r²SCAN predicts that Zr3Co (space group Cmcm) has a calculated band gap of 0.00 eV.
r²SCAN+rVV10 gives Nb2IrCo3 (space group R-3m) a calculated band gap of 0.00 eV.
PBEsol predicts that ZnHg4S2Se3 (space group Imm2) (same cell size and shape as CdHg4S2Se3) has a calculated band gap of 0.00 eV.
HSE06 gives Tl2CeBr2Cl4 (space group C2/m) a calculated band gap of 2.55 eV.
DD-r²SCANH with spin-orbit coupling gives TaO(AsO4) (space group Pnma) a calculated band gap of 6.09 eV.
HSE06 predicts that SrAuScS3 (space group Pnma) has a calculated band gap of 0.83 eV.
r²SCAN+rVV10 gives Cs4Zn2SnGeTe8 (space group P-1) a calculated band gap of 0.76 eV.
HSE06 predicts that Ba6Sb3As (space group P21/c) has a calculated band gap of 1.36 eV.
HISS predicts that TiNb5 (space group P-6m2) has a calculated band gap of 0.00 eV.
r²SCAN gives Cd7S2Se2Te3 (space group R3m) a calculated band gap of 0.42 eV.
LDA predicts that SnSi9 (space group R3m) has a calculated band gap of 0.00 eV.
r²SCAN gives NaGaH4 (space group Cmcm) a calculated band gap of 5.33 eV.
AM05 gives Cs2LiTlCl6 (space group Fm-3m) ((001)-plane biaxial strain: +0.5%) a calculated band gap of 1.60 eV.
r²SCAN-L predicts that LiMgYAg (space group I-4m2) (superlattice period 3 + 3) has a calculated band gap of 0.00 eV.
HSE06 gives C40 CrSi2 (space group P6222) (at 5 GPa) a calculated band gap of 1.24 eV. Experiment gives CrSi2 (P6222) at ambient pressure a band gap of 0.3 eV (300 K).
DD-RSH-CAM+SOC gives PbCd4Se5 (space group Imm2) (shear strain of +3.6% between the [100] and [010] directions) a calculated band gap of 2.13 eV.
HSE06 predicts that ordered InI0.2Br0.8 (space group C2/m) has a calculated band gap of 1.26 eV.
HSE06 predicts that SbAs (space group R3m) has a calculated band gap of 0.00 eV. Measurements on it find a band gap of 0 eV (metallic, no gap).
r²SCAN predicts that CaThN2 (space group I41/amd) has a calculated band gap of 1.28 eV.
r²SCAN predicts that RbZnP (space group P-6m2) has a calculated band gap of 1.07 eV.
SCAN predicts that Sr2PdH4 (space group I4/mmm) has a calculated band gap of 1.08 eV.
r²SCAN predicts that Zn3In2N4 (space group P3m1) has a calculated band gap of 0.00 eV.
HISS gives Pb2O3 (space group P21/c) (geometry: r2SCAN) a calculated band gap of 2.39 eV.
DD-r²SCANH with spin-orbit coupling gives MgSnAsP (space group I212121) a calculated band gap of 1.99 eV.